| crystal | symmetry | system | expt. | method | remark | result |
|---|---|---|---|---|---|---|
| Hg2GeSiSb4 | I-4 | (100) facet | - | r2SCAN+rVV10 | - | surface energy 0.57 J/m² |
| HgZnO2 | R-3m | -1.6% biaxial strain in the (10-10) plane | - | HSE06 | doubtful: a label or description may not fit the structure that was computed | calculated smallest direct gap 2.603 eV; hole mass (harmonic mean over directions) 1.108 m_e; energy relative to the unstrained cell 5.525 meV/atom; mean in-plane stress, positive in tension -3.178 GPa |
| RbAuH | Cmmm | - | - | r2SCAN+rVV10 | - | nearest neighbours (Au–H) 1.68 Å; nearest neighbours (Rb–H) 2.91 Å |
| α-SrCN2 | Pnma | at 300 K | - | r²SCAN | - | cubic forces at classical thermal displacements percent of harmonic 16 |
| cristobalite silica | P4_12_12 | - | C11 59.4 GPa (Brillouin scattering), C12 3.8 GPa (Brillouin scattering), C13 -4.4 GPa (single crystal, Brillouin scattering), C33 42.4 GPa (Brillouin scattering), C44 67.2 GPa (Brillouin scattering), C66 25.7 GPa (Brillouin scattering) | r²SCAN | - | elastic constant (C11) 58.2 GPa; elastic constant (C12) 4.2 GPa; elastic constant (C13) -8.8 GPa; elastic constant (C33) 46.8 GPa; elastic constant (C44) 75.1 GPa; elastic constant (C66) 27.8 GPa |
| Ca4Pt2FeNiN2 | I4/mmm | +1.6% equibiaxial strain in (001), other strain components zero | - | r2SCAN+rVV10 | - | calculated band gap 0.00 eV |
| NaYNiH6 | F-43m | - | - | r²SCAN | - | absorption of a small sphere in water (400 to 700 nm) 20 μm²/μm³; absorption of a small sphere in water (700 to 1350 nm) 7.2 μm²/μm³ |
| Ni7Ge3 | C2/m | - | - | r²SCAN | - | unscreened plasma energy of free electrons 3.83 eV; least unscreened plasma energy over polarisations 2.98 eV; lowest plasmon 18.87 eV; plasmonic quality −ε1/ε2 at 633 nm 0.36; sunlight absorbed by an opaque piece 39 %; daylight through a 10 nm film 27 % |
| Cmc21 Bi2GeO5(110) on Cmcm TlI(111) | - | - | - | r2SCAN+rVV10 with HSE06 band edges | - | valence offset (film less substrate) -1.15 eV; conduction offset (film less substrate) 0.131 eV |
| CaMg11Al | C2/m | - | - | r²SCAN | - | absorption of a small sphere in water (400 to 700 nm) 7.9 μm²/μm³; absorption of a small sphere in water (700 to 1350 nm) 2.0 μm²/μm³ |
| TiSi2-type titanium digermanide | - | (001)-plane biaxial strain: -0.5% | - | r²SCAN | - | density of states within about 0.2 eV of the Fermi level 0.336 states/eV per atom; energy relative to the unstrained cell 0.602 meV/atom; mean in-plane stress, positive in tension -1.132 GPa |
| Cs2Tm2HfTe6 | C2/m | - | - | r2SCAN+rVV10 | - | distance to the next valence band 0.00 eV |
| Ni9O10 | P-1 | - | - | r2SCAN with the gap of HSE06, with independent particles | - | film's extinction coefficient k at 365 nm 0.64; film's refractive index n at 365 nm 3.02 |
| La3Co4Ga2 | C2/m | - | - | r²SCAN | - | net moment 0.00 μB per atom |
| Rb2KAlP2 | Ibam | - | - | r2SCAN+rVV10 | - | nearest neighbours (Al–P) 2.45 Å; nearest neighbours (K–P) 3.18 Å; nearest neighbours (Rb–P) 3.33 Å |
| Ag2AuRhS4 | P2/m | temperature: 300 | - | Boltzmann equation in PET-MAD, on a structure that the potential relaxed and DFT didn't | - | mean lattice thermal conductivity at 300 K by the Boltzmann equation in a learned potential 6.10 W/(m K); lattice thermal conductivity in its best direction at 300 K by the Boltzmann equation in a learned potential 9.13 W/(m K); lattice thermal conductivity in its worst direction at 300 K by the Boltzmann equation in a learned potential 3.45 W/(m K); ratio of the best direction's lattice thermal conductivity to the worst's at 300 K by the Boltzmann equation in a learned potential 2.65; mean lattice thermal conductivity with one isotope of each element at 300 K by the Boltzmann equation in a learned potential 6.16 W/(m K); mean width of the phonons, as a share of their frequency, at 300 K by the Boltzmann equation in a learned potential 1.30 % |
| MgMnInS4 | Imma | - | - | r²SCAN | - | states at the Fermi level per eV per atom of its element (Mn 3d) 0.35; states at the Fermi level per eV per atom of its element (In 5s) 0.001; states at the Fermi level per eV per atom of its element (In 5p) 0.014; states at the Fermi level per eV per atom of its element (S 3p) 0.18 |
| Ga5AlSn | P4/mmm | neutral Ga-on-Sn antisite, simulation box of 28 atoms | - | HSE06 | - | density of states within about 0.4 eV of the Fermi level 0.350 states/eV per atom |
| orthorhombic Sb2S3(100) covered by orthorhombic YGe(111) | - | - | - | r2SCAN+rVV10 with HSE06 band edges | this method failed a lab check: a barrier's change between two metals on one substrate | electron barrier 0.47 eV; hole barrier 1.32 eV |
| CrGa2S4 | P-3m1 | - | - | PBEsol+DMFT | - | largest lasting moment of a d shell in the paramagnet 3.878 μB; largest instantaneous moment of a d shell 3.982 μB |
| CsNiOs2O8 | P-1 | - | - | HSE06 | - | calculated gap of one spin 3.91 eV |
| Mn4Co3Ni | P4/mmm | (110) facet, 4.0-Å-thick slab | - | r2SCAN+rVV10 | doubtful: it includes the strain energy of another functional's geometry | surface energy 2.56 J/m² |
| YAgPd6O8 | Pm-3 | - | - | r²SCAN | - | electrons per atom (filled shells, O 2p) 4.9; band centre from the Fermi level (filled shells, O 2p) -4.91 eV |
| MgCuGa2 | R3m | - | - | r²SCAN | - | resistivity times mean free path along worst axis 14.3 ×10⁻¹⁶ Ω m² |
| Ti4TaV3C4 | R3m | - | - | PBEsol | without LO-TO splitting | top optical phonon 750 cm⁻¹ |
| RhPdSn2 | Pmc21 | - | - | r²SCAN | - | mean Bader basin volume (Rh) 19.1 Å³; mean Bader basin volume (Pd) 19.4 Å³; mean Bader basin volume (Sn) 18.8 Å³ |
| Zr4PN2 | Cmcm | - | - | r²SCAN | - | electrons per atom (filled shells, Zr 4d) 2.8; band centre from the Fermi level (filled shells, Zr 4d) -3.01 eV; electrons per atom (filled shells, P 3p) 3.7; band centre from the Fermi level (filled shells, P 3p) -4.49 eV; electrons per atom (filled shells, N 2p) 4.1; band centre from the Fermi level (filled shells, N 2p) -5.05 eV |
| KCr2Te4 | R-3m | - | - | r2SCAN+rVV10 | - | barrier to sliding 6.00 meV/Å²; barrier to sliding, at the harder gap if there are two 6.00 meV/Å² |
| Ca6ON2F3 | C2/m | - | - | r²SCAN | has imaginary modes; may be too low, without LO-TO splitting | highest phonon frequency 531 cm-1 |
| pyrochlore gadolinium ruthenate | - | neutral Gd monovacancy, gadolinium-rich environment | - | r²SCAN | - | defect formation energy 8.58 eV |
| Zn2GaAl3O8 | R-3m | +2.4% biaxial strain in the (0001) plane | - | PET-MAD-S 1.6 (machine-learned potential) | - | volume 10.0 Å³ per atom |
| CdCoP2O7 | P1 | - | - | r2SCAN+U | - | energy of formation -2.18 eV per atom |